Simulation summary

Q: What does DFT-r2SCAN give for MgSiN2 (Pmc21)?
A: The formation energy is -1.30 eV per atom.

Task: estimate the DFT-r2SCAN result for Dy2Ni3B6 (Cmmm) (remark: 4f moments left out; the magnetic order is undecided).
Answer: net magnetic moment 0.05 μB per atom

Task: estimate the DFT-r2SCAN result for ordered Hf0.5Ti0.5Ru (Fm-3m).
Answer: phonon-limited resistivity at 300 K along the best direction in r2SCAN 7.90 μΩ cm, ratio of the highest to the lowest resistivity by direction in r2SCAN 1, phonon-limited resistivity at 77 K by Ziman's formula in r2SCAN 0.92 μΩ cm, rise of the phonon-limited resistivity with temperature at 300 K in r2SCAN 0.38 % per K, Drude lifetime of the electrons at 300 K 63.0 fs and plasma energy in r2SCAN 3.13 eV

Q: What does DFT-HSE06 give for Cs2I4Pt (P42/mnm)?
A: The calculated least direct gap is 2.37 eV.

Task: estimate the DFT-r2SCAN result for Co17Fe9Si6 (Fm-3m).
Answer: net magnetic moment 1.65 μB per atom

Q: What does DFT-PBE give for Lu2PtSn (Fm-3m)?
A: The density is 12.10 g/cm³, the energy above competing phases is 133 meV/atom, the cohesive energy is 5.08 eV/atom and the states at Fermi level is 0.40 per eV per atom.

Q: What does AM05 give for Te incorporated on the Bi sublattice in cubic lithium bismuthide (1/8 substitution) (remark: doubtful: the moment doesn't fit the electron count, so bands are partly filled on this k-mesh)?
A: The net spin moment of the cell is 0.744 μB and the largest spin moment on one atom is 0.017 μB.

Task: estimate the r²SCAN+rVV10 result for Ba3N4 (Immm).
Answer: least plasma energy over polarisations 2.20 eV, share of sunlight that a flat surface absorbs 57 %, plasmonic quality −ε1/ε2 at 633 nm 0.11, reflectance at 633 nm 28 %, transmittance of daylight through a film 10 nm thick 75 % and contrast of the reflectance between polarisations at 633 nm 9 points

Task: estimate the DFT-r2SCAN result for ZrNbSi (P3m1).
Answer: calculated band gap 0.00 eV

Task: estimate the DFT-PBEsol result for GaInN3Sc (P3m1).
Answer: lowest optical phonon at the zone centre (negative if imaginary) 110.2 cm⁻¹, mean electronic relative permittivity 9.469, mean lattice thermal conductivity at 300 K 5.569 W/(m K), lattice thermal conductivity across the c axis at 300 K 5.820 W/(m K), lattice thermal conductivity along the c axis at 300 K 5.068 W/(m K) and mean lattice thermal conductivity at 300 K with a single isotope of each element 5.578 W/(m K)

Task: estimate the r²SCAN+rVV10 result for palladium trichloride (PdCl3) (Immm).
Answer: density 4.11 g/cm³, cohesive energy 2.72 eV/atom and states at Fermi level 0.42 per eV per atom

Task: estimate the at 1064 nm, r²SCAN carried to HSE06's gap by Miller's rule result for As4B5O20Sb (I-4) (wavelength: 1064).
Answer: largest phase-matched effective d at 1064 nm 1.74 pm/V, phase-matched d²/n³ at 1064 nm 0.65 pm²/V², powder's d at 1064 nm 2.39 pm/V and largest d for like polarisations at 1064 nm 3.26 pm/V

Task: estimate the DFT-PBE result for rh-indium(III) oxide ((0001)-plane biaxial strain: +3.6%) (remark: doubtful).
Answer: static dielectric constant 17.0

Q: What does DFT-PBEsol give for CGe5 (I-4m2)?
A: The elastic Debye temperature is 388.6 K.

Task: estimate the PBE+D3(BJ) result for an isolated sheet of ordered In0.5Ga0.5Se0.5Te0.5 (P3m1) (1 monolayer).
Answer: calculated smallest direct gap 1.771 eV

Q: What does PBEsol+DMFT at 1200 K with a fixed double counting give for Mn2Co3NiGe2 (Pn-3m) (double counting: fixed, kelvin: 1200)?
A: The magnetic ions' share of the states at the poorer edge of the gap by DMFT, taken as 0 if there is no gap or a wide band sets it is 0.0 %.

Task: estimate the r²SCAN+rVV10 result for sodium hexafluoroyttrate (Na3YF6) (Fm-3m).
Answer: formation energy -3.38 eV per atom

Task: estimate the DFT-r2SCAN result for O incorporated on the N sublattice (next to 6 Al) in ordered Al0.75Ga0.25N (Pm-3m) (1/16 substitution) (remark: doubtful).
Answer: net spin moment of the cell 0.344 μB and largest spin moment on one atom 0.056 μB

Task: estimate the linear response in PBEsol result for ScMg6 (R-3m).
Answer: electron-phonon coupling λ 0.34

Task: estimate the r²SCAN+rVV10 result for ordered In0.2Al0.8As (Cc).
Answer: density 4.19 g/cm³, energy above competing phases 9 meV/atom and cohesive energy 3.84 eV/atom

Q: What does HSE06@PBE give for lithium fluoride (LiF) (Fm-3m) (external pressure of 4.5 GPa)?
A: The calculated band gap is 11.91 eV.
Experimentally, LiF (NaCl structure, Fm-3m) at ambient pressure has a band gap of 13.6 eV.

Task: estimate the LDA against the same mixture result for Heusler GaNi2Sc (compare: mixture).
Answer: energy in LDA above the mixture of its competing phases 14 meV per atom

Task: estimate the DFT-PBEsol result for TlBiTe2 (R-3m).
Answer: shear modulus (Hill average) 20.94 GPa, Young's modulus (Hill average) 52.39 GPa, elastic constant C11 68.77 GPa, elastic constant C12 16.98 GPa and elastic constant C13 26.09 GPa

Q: What does DFT-PBEsol give for L12 GeNi3 (Pm-3m) (uniaxial [111] strain of +0.8%)?
A: The lattice constant a is 3.530 Å, the density is 9.393 g/cm³, the mean distance to the nearest neighbour is 2.487 Å, the shortest distance from Ge to its first shell of neighbours is 2.487 Å, the longest distance from Ge to its first shell of neighbours is 2.504 Å and the mean transverse strain is -0.207 %.
In the lab, unstrained GeNi3 (Pm-3m) shows a = 3.574 Å (polycrystal, powder X-ray diffraction).

Task: estimate the an optimally tuned hybrid with spin-orbit coupling result for ordered ReSe1.5S0.5 (P-1).
Answer: calculated band gap 1.45 eV

Task: estimate the DFT-HSE06 result for RbBS2 (R3m).
Answer: calculated least direct gap 3.89 eV

Q: What does PBE+D4 give for MgNa5 (P-62m)?
A: The density of states within about 0.4 eV of the Fermi level is 0.460 states/eV per atom.

Q: What does DFT-PBEsol give for cubic Laves phase MgZn2?
A: The resistivity at 300 K of a square wire 8 nm wide is 26.9 μΩ cm.

Task: estimate the r²SCAN+D4 result for CdCN2 (R-3m).
Answer: static dielectric constant 10.8

Q: What does DFT-r2SCAN give for NbVCN (P3m1)?
A: The volume is 10.1 Å³ per atom.

Task: estimate the DFT-PBE result for the M'-type yttrium tantalate(010) surface (16.3 Å slab).
Answer: surface electron affinity 3.38 eV

Task: estimate the DFT-r2SCAN result for O23S6Sc4 (P1).
Answer: density 2.54 g/cm³, energy above competing phases 29 meV/atom and cohesive energy 5.23 eV/atom